Computed values

* trigonal Hg1 Se2 Zn1 (No. 156): DFT-PBEsol (remark: without LO-TO splitting) top zone-centre optical mode 207 cm⁻¹
* trigonal B1 Ga1 P2 (No. 156): DFT-PBEsol (remark: without LO-TO splitting) top zone-centre optical mode 708 cm⁻¹
* hawleyite (cadmium sulphide), biaxially strained by +2.4% in the (001) plane: DFT-PBEsol (remark: without LO-TO splitting) top zone-centre optical mode 233 cm⁻¹ [experiment: CdS (F-43m): highest zone-centre phonon = 246 cm⁻¹ (film, 4.1 nm, 100 K, in situ resonant Raman)]
* tetragonal Al2 As2 Ga1 Sb1 (No. 119): PET-OMAD-S (machine-learned potential) (remark: without LO-TO splitting) top zone-centre optical mode 354 cm⁻¹
* tetragonal As1 In3 P2 (No. 119): PET-OMAD-S (machine-learned potential) (remark: without LO-TO splitting) top zone-centre optical mode 314 cm⁻¹
* tetragonal Al3 Ga1 N4 (No. 121): DFT-PBEsol (remark: without LO-TO splitting) top zone-centre optical mode 711 cm⁻¹
* rhombohedral Au1 Ga1 O2 (No. 166): PET-OMAD-S (machine-learned potential) (remark: without LO-TO splitting) top zone-centre optical mode 642 cm⁻¹
* ScInAlN3 (P3m1): MACE-MPA-0 (machine-learned potential) (remark: without LO-TO splitting) top zone-centre optical mode 615 cm⁻¹
* NiAs-type scandium monotelluride, +1.2% [0001] uniaxial strain: MACE-MPA-0 (machine-learned potential) (remark: without LO-TO splitting) top zone-centre optical mode 178 cm⁻¹
* WMoS2Se2, sheet: DFT-r2SCAN (remark: without LO-TO splitting) top zone-centre optical mode 409 cm⁻¹
* Zr3Hf (Pm-3m): revPBE (remark: without LO-TO splitting) top zone-centre optical mode 164 cm⁻¹
* rock-salt magnesium selenide (No. 225): DFT-PBEsol (remark: without LO-TO splitting) top zone-centre optical mode 190 cm⁻¹
* NaMgHBr2 (Pmmm): DFT-PBEsol (remark: without LO-TO splitting) top zone-centre optical mode 1516 cm⁻¹
* tetragonal As1 B2 Sb1 (No. 115): DFT-PBEsol (remark: without LO-TO splitting) top zone-centre optical mode 673 cm⁻¹
* cubic antiperovskite Ca3NBi: DFT-PBEsol (remark: without LO-TO splitting) top zone-centre optical mode 303 cm⁻¹
* Cu3Au-type ScPt3, +4.5% [001] uniaxial strain: DFT-r2SCAN (remark: without LO-TO splitting) top zone-centre optical mode 223 cm⁻¹
* rhombohedral nickel diphosphide (NiP2) (No. 148): DFT-r2SCAN (remark: without LO-TO splitting) top zone-centre optical mode 447 cm⁻¹
* rhombohedral lanthanum oxyfluoride: DFT-PBEsol (remark: without LO-TO splitting) top zone-centre optical mode 454 cm⁻¹
* B3 beryllium selenide, +0.75% [111] uniaxial strain: DFT-PBEsol (remark: without LO-TO splitting) top zone-centre optical mode 507 cm⁻¹ [experiment: BeSe (F-43m): highest zone-centre phonon = 501 cm⁻¹ (film, Raman scattering)]
* monoclinic P4 Pd1 Pt1 (No. 14): r2SCAN+rVV10 (remark: without LO-TO splitting) top zone-centre optical mode 516 cm⁻¹
* tetragonal Mo1 Pd3 (No. 139): DFT-PBEsol (remark: without LO-TO splitting) top zone-centre optical mode 226 cm⁻¹
* β-LiAl (Fd-3m), -1% biaxial strain in the (111) plane: MACE-MPA-0 (machine-learned potential) (remark: without LO-TO splitting) top zone-centre optical mode 366 cm⁻¹
* orthorhombic O7 Rb3 Ta1 U1 (No. 63): DFT-r2SCAN (remark: without LO-TO splitting) top zone-centre optical mode 849 cm⁻¹
* trigonal C1 Ta1 W1 (No. 156): DFT-r2SCAN (remark: without LO-TO splitting) top zone-centre optical mode 661 cm⁻¹